Calculated properties

Compound & Symmetry & Case & Method & Calculated E$_{gap}$ [eV] & measured \\
\hline
hexagonal-diamond germanium & - & - & PW91 & 0.0 & - \\
orthorhombic BiScO$_{2}$Br$_{2}$ & Pmma, #51 & - & hybrid DFT (HSE06) & 3.9 & - \\
monoclinic CsAsOF$_{4}$ & P2$_{1}$/c, #14 & - & hybrid DFT (HSE06) & 6.5 & - \\
trigonal Hg$_{2}$Cd$_{2}$S$_{3}$Se & P3m1, #156 & - & AM05 & 0.0 & - \\
K2SnO3 & Cmcm & - & DFT (r2SCAN) & 2.8 & - \\
CuPt-ordered In$_{0.5}$Ga$_{0.5}$As(11-20) & - & 8.4 Å film & DFT (PBE) & 0.9 & In0.5Ga0.5As (alloy): band gap 0.8 eV (polycrystal, 100 K, direct, n = 5e16 to 2.5e18 cm-3, photoconductivity) \\
rhombohedral cesium nonachlorodibismuthate (Cs$_{3}$Bi$_{2}$Cl$_{9}$) & R3m, #160 & - & hybrid DFT (HSE06) & 4.1 & Cs3Bi2Cl9 (Pnma): optical gap 3.02 eV (UV-vis absorption) \\
hexagonal LaCu$_{2}$ & P6/mmm, #191 & +1.6% uniaxial strain along [0001] & DFT (PBEsol) & 0.0 & - \\